Computed values

According to r2SCAN+rVV10, Fm-3m Pd(110) on I41/amd LuVO4(100) has a shortest distance across of 2.05 Å and an interface dipole of -0.0286 eV. According to r²SCAN, the (100) face of Lu₂Si₂O₇ (P4₃2₁2) (O (out of LuSiO₂) termination above half a plane of O, half a plane of O and LuSiO) has a filled surface states above valence top of 2.65 eV, an empty surface states below conduction bottom of 0.96 eV and a tensile surface stress averaged over directions of 1.6 N/m. According to r2SCAN shifted to the HSE06 gap, NaTlSnF₆ (P312) has a refractive index at long wavelengths of 1.50, an electronic permittivity of 2.24, a refractive index at 589 nm of 1.51, a birefringence at long wavelengths of 0.001, a birefringence at 589 nm of 0.002 and a Abbe number of 41. At the r²SCAN level, Zr₃O (C2/m) shows a volume of 17.9 Å³ per atom. In experiments on Zr3O (R-3c), the volume is 17.83 Å³/atom (diffraction). According to r²SCAN, tin-119 Mössbauer spectra of BiSnTaO₆ (P-31c) has an isomer shift against CaSnO3 or SnO2 (Sn) of 0.10 mm/s, a quadrupole splitting (Sn) of -0.30 mm/s, a field gradient Vzz (Sn) of 3.57 ×10²¹ V/m² and a field gradient's asymmetry (Sn) of 0.00. According to r2SCAN+rVV10, BaLaAgTe2S (Cmcm) (at 300 K) has a lattice thermal conductivity of 2.0 W/(m K), an isotopically pure lattice thermal conductivity of 2.0 W/(m K), a lattice thermal conductivity in 100 nm grains of 1.4 W/(m K), a lattice thermal diffusivity of 1.5 mm²/s, an isochoric heat capacity of 1.31 MJ/(m³ K) and a heat capacity weighted anharmonic linewidth percent of frequency of 2.4. At the r²SCAN level, silver incorporated on the indium sublattice (Ag_{In}) (11-fold site) in CaPtIn₅ (P4/mmm) (1/20 substitution) shows a density of states within about 0.4 eV of the Fermi level of 0.314 states/eV per atom. According to r²SCAN, NiRh₁₄Ir (Amm2) has a volume of 13.6 Å³ per atom. At the r²SCAN level, LaZrTaIr₂ (I-4m2) shows a states at the Fermi level of 0.55 per eV per atom. According to PET-OMat-S (machine-learned potential), AuZn₂Al (I-4m2) has an elastic constant C11 of 148.2 GPa, an elastic constant C12 of 77.76 GPa, an elastic constant C13 of 79.93 GPa, an elastic constant C33 of 126.3 GPa and an elastic constant C44 of -10.03 GPa. At the r2SCAN+rVV10 level, a hexagonal MnTe(0001)/α-BaCu₂S₂(100) junction, coincidence cell 3 shows a work of separation of 0.831 J/m², a shortest distance across of 2.32 Å and an interface dipole of 1.84 eV. At the PET-MAD-S 1.6 (machine-learned potential) level, CaYIr2Ga (Imm2) (+3% shear strain between [001] and [100]) shows a lowest optical phonon at the zone centre (negative if imaginary) of 84.51 cm⁻¹. According to r2SCAN+rVV10, Ba4SbAsI2 (P2/m) has an electrons per atom (filled shells, Ba 5p) of 6.0, a band centre from the valence band top (filled shells, Ba 5p) of -13.21 eV, an electrons per atom (filled shells, Sb 5s) of 1.8, a band centre from the valence band top (filled shells, Sb 5s) of -7.30 eV, an electrons per atom (filled shells, Sb 5p) of 5.0 and a band centre from the valence band top (filled shells, Sb 5p) of -0.47 eV. At the optB86b-vdW level, AlSe (P63mc) (on the lattice of GaSe) shows a calculated band gap of 1.01 eV. According to r2SCAN+rVV10 shifted to the HSE06 gap, MnPt₃Se₈ (R-3m) has a refractive index at long wavelengths of 3.95, an electronic permittivity of 15.6, a refractive index at 589 nm of 4.32, a birefringence at long wavelengths of 0.634, a birefringence at 589 nm of 1.263 and an onset of direct absorption at 1 per μm of 0.93 eV. At the r²SCAN level, CuAgZn2 (P4/mmm) shows an energy of formation of -0.07 eV per atom. According to r²SCAN, Ti₄CoPd (P4/mmm) has a shear modulus of 67.4 GPa, a Young's modulus of 175 GPa, a Poisson ratio of 0.30, a density of 6.51 g/cm³, a hydrostatic bulk modulus of 146 GPa and a universal anisotropy index of 0.82. At the r2SCAN+SOC level, ZrNbRu (I4mm) shows a calculated band gap of 0.00 eV. At the r²SCAN level, Cs2LiVO4 (Cmc21) shows a mean phonon frequency (Cs) of 65 cm-1, a mean phonon frequency (Li) of 419 cm-1, a mean phonon frequency (V) of 417 cm-1 and a mean phonon frequency (O) of 393 cm-1. At the r2SCAN + SOC level, electrons in InO(OH) (Pmn21) shows a highest power factor over relaxation time (300 K) of 2.1 ×10¹⁰ W/(m K² s), a highest power factor over relaxation time (600 K) of 5.9 ×10¹⁰ W/(m K² s) and a highest power factor over relaxation time (900 K) of 11 ×10¹⁰ W/(m K² s). At the r2SCAN shifted to the HSE06 gap level, VCrAl (I4mm) shows a calculated onset above band gap of 0.26 eV, an onset of direct absorption at 10 per μm of 1.68 eV, a direct absorption at 589 nm of 36 per μm and an efficiency of an ideal solar cell 0.5 μm thick by direct absorption of 22.8 %. According to r²SCAN, La₃NiRh₂Sn₃ (P-62m) (remark: metallic, and in good metals electrons carry most of the heat) has a bulk over shear modulus of 2.36, a longitudinal sound speed of 4.20 km/s, a transverse sound speed of 2.19 km/s, a mean sound speed of 2.45 km/s, a Debye temperature of 258 K and a minimum lattice thermal conductivity of 0.60 W/(m K). According to r²SCAN, Ni₂GeP (Pnma) has a volume of 13.0 Å³ per atom. At the GGA-PBEsol level, Ga₂Al₄P₃Bi₃ (P-4m2) shows a lowest optical phonon at the zone centre (negative if imaginary) of 32.05 cm⁻¹, a mean lattice thermal conductivity at 300 K of 10.69 W/(m K), a lattice thermal conductivity across the c axis at 300 K of 12.78 W/(m K), a lattice thermal conductivity along the c axis at 300 K of 6.509 W/(m K) and a mean lattice thermal conductivity at 300 K with a single isotope of each element of 10.73 W/(m K).